When CdZnSiS4 (I-4) (ion: Mn2+) is calculated with a hybrid's calculation of manganese's light (HSE06 ΔSCF on r²SCAN+U's structure, scaled to measurement), the Mn²⁺ photoluminescence (PL) energy is 1.94 eV.
We ran a hybrid's calculation of manganese's light (HSE06 ΔSCF on r²SCAN+U's structure, scaled to measurement) on ZnS2O6F2 (R-3) and found that its Mn²⁺ photoluminescence (PL) energy is 2.07 eV.